Compound  Space group  Case  measured  Functional  Result
β-chromium(II) pyrophosphate  -  compare: mixture  Cr2P2O7 (C2/c): volume = 11.83 Å³/atom (140 K, diffraction)  RPBE  RPBE equilibrium volume 13.34 Å^3/atom; ΔEf (RPBE) -1.796 eV/atom; maximum local magnetic moment (RPBE) 3.04 μB
jadeite (NaAlSi2O6)  C2/c  compare: mixture  volume = 10.03 Å³/atom (166 K, diffraction), formation enthalpy = -719.87 kcal/mol (jadeite, 298 K)  RPBE  RPBE equilibrium volume 10.76 Å^3/atom; ΔEf (RPBE) -2.551 eV/atom
intermetallic Mg2PdIn2  No. 123  compare: mixture  -  RPBE  RPBE equilibrium volume 22.08 Å^3/atom; ΔEf (RPBE) -0.333 eV/atom
K3Sc3Zr2O10  Cmcm  compare: mixture  -  RPBE  RPBE equilibrium volume 16.56 Å^3/atom; ΔEf (RPBE) -2.861 eV/atom